Computed values

C16H13F6N5O (space group P1, #1); r2SCAN+rVV10; atomic volume: 9.3 Å³ per atom [lab value: volume = 9.74 Å³/atom (100 K, diffraction)]
YAsO4 (yttrium arsenate) (space group P21/c, #14); r2SCAN; hull distance: 54 meV per atom; E_coh: 5.63 eV atom⁻¹; crystallographic density Dx: 5.10 g/cm^3 [lab value: YAsO4 (chernovite, I41/amd): density = 4.87 g/cm³]